DFT results

crystal	space group	case	theory	remark	computed VBM–CBM gap [eV]	experiment
AlBN2	R3m	at 3 GPa	hybrid DFT (HSE06)	-	4.56	-
K3Ba6SbP2O3	C2/m	-	DFT (PBEsol)	-	0.46	-
TaNb5N6	R32	-	OFR2	-	0.00	-
PrAl2Si2	P-3m1	-	vdW-DF-cx	4f levels left out	0.00	-
RbKMg2As2	P4mm	-	hybrid DFT (HSE06)	-	1.90	-
Ga3SiCN3	Pm	-	hybrid DFT (HSE06)	-	3.85	-
Ti2Ge	Pnma	-	DFT (r2SCAN)	-	0.00	-
Nb3MoS5Se3	P3m1	-	HSE06+D3(BJ)	-	0.00	-
InSe2	C2/m	-	hybrid DFT (HSE06)	-	0.86	-
Ti6In2N	P-3m1	(10-10)-oriented surface, 10.2 Å thick film	hybrid DFT (HSE06)	-	0.00	-
Ca4N2ClI	P-6m2	-3% uniaxial strain along [11-20], other dimensions held	GW (G0W0@r²SCAN)	-	3.81	-
HfPt8	C2/m	-	optPBE-vdW	-	0.00	-
PdS6Br2	P-1	-	hybrid DFT (HSE06)	-	2.05	-
Y4AsP2Se	P2/m	-	AM05	-	0.00	-
SrLaCuSbO6	Pc	-	r²SCAN+U	-	2.15	-
ordered CdS0.8Se0.2	I4/m	+2% [001] uniaxial strain, lateral dimensions fixed	hybrid DFT (HSE06)	-	0.94	-
Ba8Ti3Nb4O24	P-3m1	-	r²SCANh	-	3.26	-
MoCl3	R-3c	-	mBEEF	not the ground state	1.61	-
Ce2O2Te	I4/mmm	-	hybrid DFT (HSE06)	-	2.46	optical gap 2.1 eV (roughly, at an unstated temperature, from a diffuse-reflectance Tauc plot, on a powder)
KCN3	P1	-	hybrid DFT (HSE06)	-	5.37	-
Ti5WZn2	I4/mmm	-	DFT (r2SCAN)	-	0.00	-
CdZn2O3	I-4m2	(100)-oriented surface, 9.9 Å thick film	hybrid DFT (HSE06)	-	1.99	-
L10 MnPd	-	-1.5% axial strain in the [110] direction	hybrid DFT (HSE06)	-	0.00	-
Hf2Sn2Se3S5	Cm	-	HSE06+D3(BJ)	-	1.52	-